Simulation summary

[r²SCAN] CsCl-type CoAl: volume = 11.3 A^3/atom
[r²SCAN] BaSn₂V₂O₈ (R3̄m, No. 166): volume = 18.9 A^3/atom
[PET-OMat-S (machine-learned potential)] NbMoRhAl (P4mm, No. 99): volume = 15.7 A^3/atom
[HSE06] BiHg₂BeF₇ (Pc, No. 7): volume = 22.2 A^3/atom
[PBEsol] KBiTi₂O₆ (Pmc2₁, No. 26): volume = 12.2 A^3/atom
[rVV10] half-Heusler LiAlSi: volume = 17.7 A^3/atom; vs expt.: volume = 17.38 Å³/atom (diffraction)
[MACE-MPA-0 (machine-learned potential)] Cd₂MnO₄ (Fmmm, No. 69), under 7.5 GPa: volume = 11.5 A^3/atom
[r²SCAN+rVV10] AcCl2F (P63/mmc): volume = 25.6 A^3/atom
[MACE-MPA-0 (machine-learned potential)] Ge2ZrTiO8 (P2): volume = 12.1 A^3/atom
[r²SCAN] LuNiSi₂P (Cmmm, No. 65): volume = 15.3 A^3/atom
[r²SCAN] NiPd₃Cu₄ (Im3̄m, No. 229): volume = 12.8 A^3/atom
[r²SCAN] YReB2 (Pnma): volume = 12.6 A^3/atom
[r²SCAN] Nb₃F₁₄ (C2/m, No. 12): volume = 13.9 A^3/atom
[PBE] MgNi₃B₂ (P6₂22, No. 180): volume = 10.1 A^3/atom
[PBE] cubic TaC, (001)-plane biaxial strain: +0.8%: volume = 11.4 A^3/atom; vs expt.: unstrained TaC (Fm-3m): volume = 11.04 Å³/atom (diffraction)
[r²SCAN] Ti₂CS MAX phase: volume = 12.5 A^3/atom; vs expt.: volume = 12.49 Å³/atom (diffraction)
[PBEsol+D3] rutile MgF2 (P42/mnm), -1% uniaxial strain along [001]: volume = 11.0 A^3/atom; vs expt.: unstrained MgF2 (P42/mnm): volume = 10.87 Å³/atom (diffraction)
[PET-OMat-S (machine-learned potential)] zinc-blende ZnS (F4̄3m, No. 216), -3% uniaxial strain parallel to [001]: volume = 20.0 A^3/atom; vs expt.: unstrained ZnS (F-43m): volume = 19.78 Å³/atom (diffraction)
[rev-vdW-DF2] Ge₅Si (P3m1, No. 156), (112̄0)-plane biaxial strain: +0.75%: volume = 23.7 A^3/atom
[r²SCAN] SrRuH3 (Pm-3m): volume = 10.5 A^3/atom
[PBE] RuB₂ (Pmmn, No. 59): volume = 9.0 A^3/atom; vs expt.: volume = 8.97 Å³/atom (diffraction)
[r²SCAN] PdGa (P213): volume = 14.8 A^3/atom; vs expt.: volume = 14.68 Å³/atom (295 K, diffraction)
[AM05] Zr₂RuSi (P6₃/mmc, No. 194): volume = 18.3 A^3/atom
[r²SCAN] Zr2TiRu3Sb3 (I-4m2): volume = 20.4 A^3/atom
[PBE] In2AlPAs2 (I-4m2): volume = 26.5 A^3/atom
[r²SCAN+rVV10] TlAg₂CuTe₂ (C2/m, No. 12): volume = 25.3 A^3/atom
[PBE] Zr₃Fe₂SiP₂ (Cmcm, No. 63): volume = 15.1 A^3/atom
[r²SCAN] Nb₃Mn₂FeB₃ (Cmcm, No. 63): volume = 12.1 A^3/atom
[PBEsol] In3GaSb4 (P-43m): volume = 33.1 A^3/atom
[r²SCAN+rVV10] Co₃Ni₂Zn (C2/m, No. 12): volume = 10.9 A^3/atom
[PET-OMAD-S (machine-learned potential)] bcc Ba, under 1.5 GPa: volume = 50.0 A^3/atom; vs expt.: Ba (Im-3m) at ambient pressure: volume = 62.50 Å³/atom (5 K, diffraction)
[r²SCAN+rVV10] K₂AuSb (Cmcm, No. 63): volume = 32.9 A^3/atom